Calculated properties

Task: estimate the a Pourbaix diagram (r2SCAN, with tabulated energies of ions and oxides) result for monoclinic Al₂O₃ (space group Cm) (pH: 7).
Answer: Pourbaix decomposition energy at pH 7 and 1.23 V 0.06 eV/atom and mole fraction of constituent elements other than O and H leached or evolved as gas at 1.23 V, pH 7 0.00 %

Q: What does a Pourbaix diagram (r2SCAN, with tabulated energies of ions and oxides) give for In6SnO7(OH)7 (space group P1) (pH: 7)?
A: The Pourbaix decomposition energy at pH 7 and 1.23 V is 0.06 eV/atom, the mole fraction of constituent elements other than O and H leached or evolved as gas at 1.23 V, pH 7 is 0.00 % and the PBR based on oxygen-containing solid products (pH 7, 1.23 V) is 1.5.

Q: What does a Pourbaix diagram (r2SCAN, with tabulated energies of ions and oxides) give for cubic BaNbO₃ (pH: 7)?
A: The Pourbaix decomposition energy at pH 7 and 1.23 V is 0.44 eV/atom and the mole fraction of constituent elements other than O and H leached or evolved as gas at 1.23 V, pH 7 is 50 %.